Crystal	Space group	System	Functional	Work function [eV]	lab value
ThS	Fm-3m	(100) surface	r2SCAN+rVV10	2.18	ThS (Fm-3m): work function = 3.4 eV (Richardson value, A = 100 A/cm2K2, thermionic emission)
Hf2Ni(211)	I4/mcm, no. 140	no spin	DFT-r2SCAN	4.09	-
LaAg2	Imma	(011) surface	DFT-PBE	3.05	-
GeSiW2(11-20)	P-6m2, no. 187	7.8 Å film	DFT-r2SCAN	4.64	-
CaF2-type CoSi2(111)	-	15.3 Å film	optB86b-vdW	5.22	CoSi2 (Fm-3m): work function = 4.4 eV
Au2Pd(001)	Cmcm, no. 63	10.3 Å film	DFT (LDA)	5.54	-
SbSn(100)	Pmna, no. 53	12.0 Å film	DFT-PBEsol	4.16	-
Nb(110)	-	-	DFT-r2SCAN	4.58	work function = 4.96 eV (single crystal, (110) face, Kelvin probe force spectroscopy)
CsK4	C2/m	(010) surface, 11.0 Å film	DFT-r2SCAN	2.28	-
FeNiPt2(110)	P4/mmm, no. 123	7.7 Å film	DFT (LDA)	5.26	-
Au2IrPt(11-20)	P-6m2, no. 187	5.5 Å film	DFT-PBE	5.27	-
Au7Rb3(010)	Cmmm, no. 65	-	DFT-PBE	3.40	-